{"compound": "TbCo2B2", "space_group": "I4/mmm", "system": "(001) surface, ending in B over 2 Co", "method": "DFT-r2SCAN", "work function [eV]": 5.47}
{"compound": "chalcopyrite AgAlSe2", "space_group": "I-42d", "system": "temperature: 300, grain: 20, mass of: Se, mass: 127.6", "method": "Boltzmann equation in r2SCAN+rVV10, with Se's mass set to 127.6", "mean lattice thermal conductivity at 300 K by the Boltzmann equation in r2SCAN, with one element's mass changed [W/(m K)]": 0.72, "lattice thermal conductivity in its best direction at 300 K by the Boltzmann equation in r2SCAN, with one element's mass changed [W/(m K)]": 0.78, "lattice thermal conductivity in its worst direction at 300 K by the Boltzmann equation in r2SCAN, with one element's mass changed [W/(m K)]": 0.60, "ratio of the best direction's lattice thermal conductivity to the worst's at 300 K by the Boltzmann equation in r2SCAN, with one element's mass changed": 1.31, "mean lattice thermal conductivity with one isotope of each element at 300 K by the Boltzmann equation in r2SCAN, with one element's mass changed [W/(m K)]": 0.72, "mean width of the phonons, as a share of their frequency, at 300 K by the Boltzmann equation in r2SCAN, with one element's mass changed [%]": 5.03}
{"compound": "palladium nickel germanide PdNi2Ge4", "space_group": "R-3m", "method": "DFT-r2SCAN", "lowest optical phonon at the zone centre (negative if imaginary) [cm⁻¹]": 78.67}
{"compound": "BaMg3Se4", "space_group": "Pm-3m", "method": "BLYP", "hole mass (harmonic mean over directions) [m_e]": 0.339}
{"compound": "strontium calcium iron oxide SrCaFeO4", "space_group": "I4mm", "method": "DFT-r2SCAN", "magnon bandwidth [meV]": 314}
{"compound": "lithium barium tungsten nitride LiBa4W2N7", "space_group": "P2/c", "method": "DFT-r2SCAN", "energy above hull [meV/atom]": 0.0, "cohesive energy [eV/atom]": 5.33, "density [g/cm³]": 6.53, "formation energy with spin-orbit coupling [eV/atom]": -1.091}
{"compound": "C18H18Cu3N18Na2O6", "space_group": "P-1", "method": "r2SCAN+rVV10", "formation energy [eV per atom]": -0.07}
{"compound": "NiPd14Pt intermetallic", "space_group": "Amm2", "method": "DFT-r2SCAN", "sizes of spin moments (with spin-orbit coupling, Ni) [μB]": 1.26, "sizes of spin moments (with spin-orbit coupling, Pd) [μB]": 0.37, "sizes of spin moments (with spin-orbit coupling, Pt) [μB]": 0.43, "net spin moment (with spin-orbit coupling) [μB per formula unit]": 6.48}
{"compound": "BiCdO2Cl", "space_group": "P21/m", "method": "r2SCAN+rVV10", "field gradient Vzz (Cl) [×10²¹ V/m²]": 6.38, "field gradient's asymmetry (Cl)": 0.04, "quadrupole coupling size (Cl) [MHz]": 12.6, "highest NQR line (Cl) [MHz]": 6.31}
{"compound": "YTi2InC", "space_group": "P4/mmm", "method": "DFT-PBEsol", "lowest optical phonon at the zone centre (negative if imaginary) [cm⁻¹]": 84.21}
{"compound": "calcium platinum germanide CaPtGe", "space_group": "P21/c", "method": "DFT-r2SCAN", "states at Fermi level with spin-orbit coupling [per eV per atom]": 0.20}
{"compound": "ScZrRuPt intermetallic", "space_group": "F-43m", "system": "+2% biaxial strain in (001), no Poisson relaxation", "method": "DFT-r2SCAN", "density of states within about 0.2 eV of the Fermi level [states/eV per atom]": 0.697, "mean Fermi velocity [10⁵ m/s]": 4.570, "energy relative to the unstrained cell [meV/atom]": 14.07, "mean in-plane stress, positive in tension [GPa]": 6.138}
{"compound": "NiAl intermetallic", "space_group": "P213", "method": "DFT-r2SCAN", "permittivity at 633 nm (ε1)": 4.9, "permittivity at 633 nm (ε2)": 13}
{"compound": "C4H5ON2Br", "space_group": "P-1", "method": "r2SCAN+rVV10", "volume [Å³ per atom]": 10.7, "measured": "volume 11.53 Å³/atom (293 K, diffraction)"}
{"compound": "ScHfIrCo", "space_group": "F-43m", "method": "PBEsol+DMFT", "calculated band gap [eV]": 0.00}
{"compound": "SrRuO3", "space_group": "C2/c", "method": "DFT-r2SCAN", "volume [Å³ per atom]": 13.9, "measured": "SrRuO3 (Pnma): volume 12.08 Å³/atom (diffraction)"}
{"compound": "cesium mercury chloride CsHg5Cl11", "space_group": "C2/m", "method": "r2SCAN+rVV10", "bulk over shear modulus": 1.96, "longitudinal sound speed [km/s]": 2.23, "transverse sound speed [km/s]": 1.23, "mean sound speed [km/s]": 1.37, "Debye temperature [K]": 135, "minimum lattice thermal conductivity [W/(m K)]": 0.28}
{"compound": "ordered Cs2AgAs0.5P0.5", "space_group": "Amm2", "method": "MACE-MPA-0+D3(BJ) (machine-learned potential)", "shear modulus (Hill average) [GPa]": 10.00, "Young's modulus (Hill average) [GPa]": 25.95, "Poisson's ratio (Hill average)": 0.297, "longitudinal speed of sound in a polycrystal [km/s]": 2.588, "transverse speed of sound in a polycrystal [km/s]": 1.390, "elastic Debye temperature [K]": 142.3}
{"compound": "lutetium gallium sulfide Lu5GaS9", "space_group": "P-1", "system": "sulfur-site vacancy, Wyckoff position 2i (0.09, 0.98, 0.81)", "method": "r2SCAN with HSE06 band edges", "remark": "further charges may be stable", "zero phonon line (hole capture at charge +1) [eV]": 1.77, "relaxation energy (hole capture at charge +1) [eV]": 0.71, "mean phonon energy (hole capture at charge +1) [meV]": 21, "lower bound on the Huang Rhys factor (hole capture at charge +1)": 33.7, "classical barrier to nonradiative capture (hole capture at charge +1) [eV]": 0.40, "emission peak if radiative (hole capture at charge +1) [eV]": 1.07}
{"compound": "Bi2O2(SO3)", "space_group": "P1", "method": "r2SCAN + SOC", "undoped Seebeck coefficient (best conducting, 900 K) [μV/K]": 183, "undoped Seebeck coefficient (second, 900 K) [μV/K]": -290, "undoped Seebeck coefficient (third, 900 K) [μV/K]": -301}
{"compound": "antifluorite Rb2Se", "system": "hole-type charge carriers", "method": "HSE06 + SOC", "remark": "The holes are so heavy that they may hop rather than move in bands, which the calculation assumes", "highest power factor over relaxation time (300 K) [×10¹⁰ W/(m K² s)]": 12, "highest power factor over relaxation time (600 K) [×10¹⁰ W/(m K² s)]": 15, "highest power factor over relaxation time (900 K) [×10¹⁰ W/(m K² s)]": 15}
{"compound": "LiZr2(AsO4)3", "space_group": "R-3c", "system": "(10-14) surface, ending in O over ZrO, from the bulk band edges", "method": "DFT-r2SCAN", "surface electron affinity [eV]": 2.57}
{"compound": "CaScNi2Ge2", "space_group": "P-3m1", "method": "DFT-r2SCAN", "mean Bader basin volume (Ca) [Å³]": 14.2, "mean Bader basin volume (Sc) [Å³]": 10.1, "mean Bader basin volume (Ni) [Å³]": 17.2, "mean Bader basin volume (Ge) [Å³]": 22.9}
{"compound": "barium zinc silicide Ba3ZnSi3", "space_group": "Imm2", "method": "DFT-r2SCAN", "volume [Å³ per atom]": 29.7}
{"compound": "Ca4AsPO", "space_group": "I4mm", "system": "hole-type charge carriers", "method": "HSE06 + SOC", "Seebeck coefficient at 300 K (doping 1e+18 per cm³) [μV/K]": 498, "Seebeck coefficient at 300 K (doping 1e+19 per cm³) [μV/K]": 302, "Seebeck coefficient at 300 K (doping 1e+20 per cm³) [μV/K]": 133, "Seebeck coefficient at 300 K (doping 1e+21 per cm³) [μV/K]": 51}
{"compound": "tantalum ruthenium germanide TaRuGe", "space_group": "P-6m2", "system": "(11-20) slab, film thickness 8.5 Å", "method": "DFT-HSE06", "density of states within about 0.2 eV of the Fermi level [states/eV per atom]": 0.459}
{"compound": "MnNiRh4Ga2", "space_group": "P4/mmm", "method": "DFT-r2SCAN", "bulk modulus [GPa]": 211}
{"compound": "sodium terbium scandium sulfide Na4Tb3ScS8", "space_group": "R-3m", "method": "DFT-HSE06", "remark": "4f levels left out", "calculated band gap [eV]": 2.98}
{"compound": "amorphous Ge33Se51Te16", "method": "r2SCAN+rVV10", "remark": "a learned potential made the glass", "mean Born charge (Ge) [e]": 2.38, "mean Born charge (Se) [e]": -1.35, "mean Born charge (Te) [e]": -0.48}
{"compound": "La3GaO6", "space_group": "Cmc21", "system": "at 600 K", "method": "DFT-r2SCAN", "cubic forces at classical thermal displacements percent of harmonic": 24, "four phonon percent of heat carrying phonons scattering": 11, "tunnelling percent of conductivity": 28}
{"compound": "palladium aluminum silicide PdAl6Si2", "space_group": "P-62m", "method": "DFT-r2SCAN", "reflectance (450 nm) [%]": 73, "reflectance (550 nm) [%]": 71, "reflectance (633 nm) [%]": 69, "reflectance (650 nm) [%]": 70}
{"compound": "hafnium vanadium gallium nitride HfV3Ga2N2", "space_group": "P3m1", "method": "r2SCAN + SOC", "orbital moments (spins along a, Hf) [μB]": -0.001}